## WSSe [Imm2], two-dimensional (2D) nanosheet, 1 monolayer
rev-vdW-DF2 results
cleaving energy: 0.40 J/m²

## LaTh3 [Pm-3m]
r2SCAN+rVV10 results
mass per unit volume: 10.88 g cm⁻³
formation energy with respect to competing phases: 42 meV atom⁻¹
atomization energy per atom: 5.78 eV/atom
DOS at the Fermi level: 1.14 per eV per atom

## Ac2Cu2O5 [Pmmm]
r2SCAN results
maximum on-site magnetic moment: 0.50 μ_B
saturation magnetisation μ_0M_s: 0.00 T
FM stabilisation energy against the most favourable competing order: -50 meV per magnetic atom

## KCrAs2Se7 [C2]
r2SCAN results
calculated minimum direct energy gap: 1.06 eV

## rock salt potassium chloride
PBEsol results
volume: 30.5 Å^3/atom
expt.: volume = 31.08 Å³/atom (298 K, diffraction)

## CdPO3F [R-3]
r2SCAN+rVV10 results
incompressibility: 36 GPa

## AlTi3N5 [Cm]
r2SCAN results
net magnetization: 0.00 μ_B/atom

## PtPdGe2 [Pmn21], at a pressure of 5 GPa
optB88-vdW results
electronic density of states near the Fermi level (within about 0.2 eV): 0.264 states/eV per atom

## Y2Be2SiO7 [P-421m]
LDA results
net magnetization: 0.00 μ_B/atom

## Heusler Ni2ZnGe(331) slab, non-spin-polarized
PBE results
γ_surf: 1.08 J/m²

## ordered GeSb2Se0.5Te3.5 [Cm], two-dimensional (2D) nanosheet, 1 monolayer
r2SCAN+rVV10 results
calculated band-gap energy: 0.40 eV

## K2O2 [Immm]
r2SCAN results
DOS effective mass of electrons mde: 1.27 m₀
smallest principal value of the conduction-band effective mass tensor: 0.72 m₀
m*e along the heaviest axis: 0.90 m₀
energy separation to the next conduction band at the CBM: 2.58 eV
hole density-of-states effective mass: 6.80 m₀
minimum eigenvalue of the hole effective-mass tensor: 4.25 m₀

## ordered Sr0.5Ca0.5Fe2As2 [Cmmm]
LDA results
electronic density of states near the Fermi level (within about 0.4 eV): 0.764 states/eV per atom

## CsZnSb [P63/mmc]
HSE06 results
calculated band-gap energy: 1.14 eV

## K2PbP4O12 [I-4]
r2SCAN results
volume: 14.9 Å^3/atom

## fluorite-type AuIn2, at a pressure of 4 GPa
optB88-vdW results
volume: 23.6 Å^3/atom
expt.: AuIn2 (Fm-3m) at ambient pressure: volume = 22.91 Å³/atom (diffraction)